First-principles data

Within r2SCAN with HSE06's shift, amorphous Si73B27 oxynitride with 48% N (remark: a learned potential made the glass) is found to have a computed optical band gap (Tauc) of 5.447 eV and a n at 633 nm of 1.688.

T-YTaO4 was studied in r2SCAN meta-GGA, where its energy above the convex hull equals 15 meV per atom, its cohesive energy of the solid equals 7.45 eV/atom, its volumetric mass density equals 7.49 g/cm³ and its ΔHf (incl. SOC) equals -3.545 eV/atom. In the lab, YTaO4 (M' monoclinic, P2/c) shows a formation enthalpy of -2067 kJ/mol (powder, 298 K, oxide melt solution calorimetry with literature oxide enthalpies). In the lab, YTaO4 (phase not stated) shows a density of 7.5 g/cm³ (Nb-activated phosphor).

Within vdW-DF-cx, tetragonal Ti2NiB2 (P4/mbm) (remark: doubtful: it includes the strain energy of another functional's geometry) is found to have a formation enthalpy of -0.8 eV/atom.

Within r2SCAN+D3(BJ), alpha-ZnP2 (P43212) (+4.5% shear strain between [001] and [100]) is found to have a relative permittivity εr (electronic contribution, averaged over directions) of 9.059 and a polarization-averaged long-wavelength refractive index of 3.010. In experiments on unstrained ZnP2 (P41212), the refractive index is 3.28 (single crystal, at 632.8 nm, in the basal plane, 293 K).